r²SCAN+D3(BJ)-ATM gives a 2D sheet of niobium selenide (Nb₂Se₃) (remark: doubtful) an electron work function of 5.32 eV.
PBEsol gives a 2D sheet of vanadium tin selenide (VSnSe₄) an electron work function of 5.47 eV.
r2SCAN predicts that the (101) surface of tetragonal cerium copper germanide (CeCu₂Ge₂) in I4/mmm (outermost layer half a layer of Ce, subsurface Cu) has an electron work function of 2.63 eV.
r2SCAN gives the (0001) surface of rhombohedral copper germanide (Cu₆Ge) in R3̄m (outermost layer half a layer of Ge, subsurface Cu) an electron work function of 4.77 eV.
r2SCAN gives tetragonal intermetallic UPtGa₅(112) surface in P4/mmm (outermost layer 2 Ga, subsurface UPtGa) an electron work function of 4.22 eV.
BEEF-vdW predicts that a sheet of TaCoTe2 in P21/c (1 layer) has an electron work function of 4.61 eV.
PBEsol predicts that the (110) surface of tetragonal tantalum ruthenium silicide (TaRu₅Si₄) in P4/mmm (film 6.2 angstroms in thickness) has an electron work function of 4.84 eV.
PBEsol predicts that hexagonal intermetallic HfIrIn(101̄0) surface in P6̄2m (film 15.5 angstroms in thickness) has an electron work function of 4.33 eV.
r2SCAN gives the (010) surface of orthorhombic manganese boride (Mn₂B₃) in Cmcm (outermost layer Mn, subsurface B) an electron work function of 3.83 eV.
r2SCAN gives alpha-tantalum hemicarbide(011̄1) surface in P3̄m1 an electron work function of 4.46 eV.
PBEsol gives a (100) film of CaPdAgSi2 (about 10 Å thick, with Au for the outermost Ag) an electron work function of 4.24 eV.
LDA predicts that hcp gold(112̄0) surface (film 8.6 angstroms in thickness) (remark: doubtful: the k-mesh, or the interpolation on it, may be too coarse) has an electron work function of 5.31 eV. Experimentally, Au (fcc, Fm-3m) has a work function of 5 eV (UPS).
r2SCAN gives orthorhombic N₄OTi₅(011) surface in Immm an electron work function of 3.14 eV.
r2SCAN gives orthorhombic intermetallic YMg₂Pt(100) surface in Cmcm (outermost layer YMg₂Pt, subsurface YMg₂Pt) an electron work function of 3.45 eV.
r2SCAN gives cubic intermetallic Pd₂InSn(111) surface in Fm3̄m an electron work function of 4.63 eV.
N12 gives the (100) surface of LaSb2 in P4/nmm (4.5 Å film) an electron work function of 3.34 eV.
HSE06 gives the (100) surface of Mn2Co3Al in Cmmm (7.9 Å film) an electron work function of 4.22 eV.
PBEsol gives orthorhombic Mo₄CH₂(010) surface in Pbam an electron work function of 4.20 eV.
r2SCAN gives tetragonal intermetallic TiIrPtAl(101) surface in I4̄m2 (outermost layer Ti, subsurface Ir) an electron work function of 3.00 eV.
vdW-DF2 predicts that the (110) surface of YHf4Ru5 in P4/mmm (9.1 Å film) has an electron work function of 4.49 eV.
LDA gives monoclinic intermetallic CoCu₃Sn₆(001) surface in P2₁/c (film 18.2 angstroms in thickness) an electron work function of 4.50 eV.
r2SCAN gives the (010) surface of TiMn8Ir5 in Cmmm an electron work function of 4.54 eV.
r2SCAN gives the (001) surface of YNi3P3 in I4/mmm (no spin) an electron work function of 5.24 eV.
vdW-DF-cx gives the (001) surface of cubic titanium copper oxide (Ti₃Cu₂O) in P4₁32 (film 8.3 angstroms in thickness) an electron work function of 3.45 eV.